* C3H7NO2 (P2_12_12_1): r2SCAN+rVV10 nearest-neighbour bond length d(H–N) 1.04 Å, nearest-neighbour bond length d(C–H) 1.09 Å, nearest-neighbour bond length d(C–O) 1.24 Å
* scandium cobalt germanide ScCo4Ge2 (P4_2/mnm): r2SCAN mean Co spin moment together with the spin it induces in its surroundings 1.56 μ_B
* Pt2TeSe (R3m): r2SCAN+rVV10 principal EFG component Vzz at the Te site -15.5 ×10²¹ V/m², quadrupole asymmetry parameter for tellurium 0.00, principal EFG component Vzz at the Se site -5.61 ×10²¹ V/m², quadrupole asymmetry parameter for selenium 0.00
* LaY14Zr (P4/mmm), neutral Zr interstitial, 32-atom cell, from the pure elements: MACE-MPA-0 (machine-learned potential) ΔEf 2.23 eV
* barium magnesium germanide BaMg4Ge3 (P4/mmm): r2SCAN+SOC (remark: The undoped crystal's own electrons and holes change the coefficient by 10 μV/K or more up to 10²⁰ per cm³ at 300 K, up to 10²¹ at 600 K and up to 10²¹ at 900 K, and the second set's often at heavier doping and lower temperature too. Those values hang on the overlap, and on giving electrons and holes the same relaxation time. r2SCAN can close a real gap. HSE06 gives these bands no gap) undoped Seebeck coefficient at 300 K 32 μV/K, undoped Seebeck coefficient at 600 K 38 μV/K, undoped Seebeck coefficient at 900 K 32 μV/K
* AuIn3O6 (P-1): r2SCAN average volume per atom 12.4 Å³ per atom
* calcium silver iridium fluoride CaAg2IrF8 (P2/m): r2SCAN avg. Bader vol. (Ag) 18.6 Å^3, avg. Bader vol. (Ca) 12.2 Å^3, avg. Bader vol. (Ir) 12.7 Å^3, avg. Bader vol. (F) 13.1 Å^3
* amorphous Ga2O3-doped SnO2 (15.6 mol% Ga2O3): r2SCAN with HSE06's shift (remark: a learned potential made the glass) refractive index (633 nm) 2.045
* strontium tungsten oxide Sr3WO6 (C2/m), p-type carriers: HSE06+SOC Seebeck coefficient (1e+18 cm⁻³ doping, 300 K) 650 μV/K, Seebeck coefficient (1e+19 cm⁻³ doping, 300 K) 453 μV/K, Seebeck coefficient (1e+20 cm⁻³ doping, 300 K) 266 μV/K, Seebeck coefficient (1e+21 cm⁻³ doping, 300 K) 141 μV/K
* zinc gallium molybdenum oxide ZnGaMoO4 (P4_322): r2SCAN net magnetization 0.00 μB per atom
* phase III potassium nitrate (11-20) on trigonal CaMg2Sb2(0001): r2SCAN+rVV10 work of separation 0.513 J/m², shortest nearest-neighbor distance across the interface 2.09 Å, interface dipole (ID) -1.04 eV
* Ca4Pd2Al3 (C2/m): r2SCAN avg. Bader vol. (Ca) 17.2 Å^3, avg. Bader vol. (Pd) 34.9 Å^3, avg. Bader vol. (Al) 27.4 Å^3
* C4H6AgN3O5 (Pnma): r2SCAN+SOC valence-band spin splitting Δv 0.00 meV, valence-band spin-splitting coefficient α 0.00 eV Å, energy separation of the spin-split conduction bands 0.00 meV, conduction-band spin-splitting coefficient α 0.00 eV Å
* Mg4Rh2GaAl (P-6m2): r2SCAN bare Drude plasma energy 5.65 eV, minimum principal-axis bare plasma energy ħω_p,min 4.20 eV, lowest plasmon energy 14.25 eV, plasmonic figure of merit −ε′/ε″ at 633 nm 0.07, solar absorptance αs (opaque) 37 %, T_lum (film thickness 10 nm) 29 %
* intermetallic BaSr2Ag6 (P6/mmm): r2SCAN (remark: metallic, and in good metals electrons carry most of the heat) K/G 2.34, longitudinal wave velocity 3.14 km/s, transverse elastic wave velocity vt 1.64 km/s, vm 1.83 km/s, Debye temp. 180 K, minimum phonon thermal conductivity 0.39 W m⁻¹ K⁻¹
* intermetallic AcPd2Al3 (P6/mmm): r2SCAN N(EF) 0.42 per eV per atom
* lead titanium oxide Pb2Ti3O8 (C2/m), electron carriers: HSE06+SOC Seebeck coefficient (1e+18 cm⁻³ doping, 300 K) -536 μV/K, Seebeck coefficient (1e+19 cm⁻³ doping, 300 K) -340 μV/K, Seebeck coefficient (1e+20 cm⁻³ doping, 300 K) -160 μV/K, Seebeck coefficient (1e+21 cm⁻³ doping, 300 K) -67 μV/K
* Z-phase TaCrN, (001) plane strained biaxially by +0.75%: r2SCAN (remark: without LO-TO splitting) ω_max(Γ) 585 cm-1
* intermetallic Ca2Ir2ZnGa3 (Cm): r2SCAN volume-normalized absorption cross section of a small nanosphere in water (400–700 nm) 21 μm²/μm³, volume-normalized absorption cross section of a small nanosphere in water (700–1350 nm) 5.6 μm²/μm³
* La8Ge5Se (I-4): r2SCAN elastic shear modulus 27 GPa, Young's modulus 69 GPa
* rock-salt NaBr (Fm-3m): r2SCAN+rVV10 E_f -1.80 eV atom⁻¹ [experimental value: formation enthalpy = -361 kJ/mol (compiled standard enthalpy)]
* inverse perovskite Ba3PbO: HSE06 theoretical band-gap energy (incl. SOC) 0.00 eV
* antipovite (Cu5O2(PO4)2): r2SCAN+U average volume per atom 11.4 Å³ per atom [experimental value: volume = 11.35 Å³/atom (diffraction)]
* Nb3AtBr7 (P3m1): r2SCAN+rVV10 theoretical minimum direct band gap 0.64 eV, theoretical band-gap energy (incl. SOC) 0.55 eV
* intermetallic Yb5Cu2Cd (I4/mcm), neutral V_Yb (14-fold site), 32-atom simulation cell: PBEsol (remark: doubtful: the average over energy may be far from the value at the Fermi level itself, and can even change the other way) density of states within about 0.4 eV of the Fermi energy 6.469 states/eV per atom
* La3Ga5SiO14 (P3), electrons: HSE06+SOC Seebeck coefficient (1e+18 cm⁻³ doping, 600 K) -469 μV/K, Seebeck coefficient (1e+19 cm⁻³ doping, 600 K) -274 μV/K, Seebeck coefficient (1e+20 cm⁻³ doping, 600 K) -105 μV/K
* Ba2GaHfO5F (I4mm): HSE06 theoretical bandgap energy 5.50 eV
* strontium silver fluoride SrAgF6 (P-1): r2SCAN maximum sphere-projected spin moment 0.37 μ_B
* Ca3ZrTiRuO9 (Amm2): HSE06 theoretical bandgap energy 0.00 eV
* HgC4N3H5Cl2 (P21/m): r2SCAN+rVV10 K/G 2.63, longitudinal wave velocity 2.77 km/s, transverse elastic wave velocity vt 1.39 km/s, vm 1.56 km/s, Debye temp. 202 K, minimum phonon thermal conductivity 0.59 W m⁻¹ K⁻¹
* Zn2GeSiAs4 (I-42m): r2SCAN energy above the convex hull 35 meV per atom, cohesive energy 3.09 eV atom⁻¹, density 5.02 g/cm3
* HfPtCuGa (F-43m): r2SCAN unscreened plasma frequency 3.27 eV, Fermi-surface rms average of vF 4.59 ×10⁵ m/s, product of resistivity and mean free path 21.7 ×10⁻¹⁶ Ω m²